First-principles data

Ba2V3O9 (P21), Hf substituting for V (site 3 of 3), 1 in 6
functional: DFT-PBEsol
remark: doubtful: differences from other cells or methods may come from unequal k-meshes, smearings or other settings
largest local magnetic moment (spin contribution): 0.765 μ_B

SrMnCl4 (P2/m), spins parallel
functional: TM
largest local magnetic moment (spin contribution): 4.488 μ_B

CaF6Mn (Fm-3m)
functional: DFT-HSE06
largest local magnetic moment (spin contribution): 2.862 μ_B

NiPS3 (C2/m), +3% uniaxial strain along [100]
functional: rev-vdW-DF2
largest local magnetic moment (spin contribution): 1.050 μ_B
energy relative to the unstrained structure: 6.249 meV per atom
tension-positive uniaxial stress: 3.736 GPa
experiment: unstrained NiPS3 (monoclinic layered honeycomb, C2/m): ordered moment 1.05 μB (for Ni, quoted from earlier experiment)

FeI4Na (I-4)
functional: PBEsol+SOC
remark: not the ground state
largest local magnetic moment (spin contribution): 3.531 μ_B
magnitude of the largest atomic orbital magnetic moment: 0.122 μ_B

FeNbO6Sr2 (P2_1/c), neutral strontium antisite on the niobium site, 40-atom simulation cell
functional: DFT-HSE06
remark: not the ground state; doubtful
largest local magnetic moment (spin contribution): 4.138 μ_B

F6InMoZn(11-20) surface (P312), 8.2 Å thick layer
functional: DFT-PBEsol
largest local magnetic moment (spin contribution): 1.899 μ_B

La2NaO6Ru (C2/m)
functional: DFT-HSE06
remark: not the ground state
largest local magnetic moment (spin contribution): 1.853 μ_B
experiment: La2NaO6Ru (P21/c): ordered moment 1.87 μB (for Ru, at 4 K, by neutron diffraction, on a powder)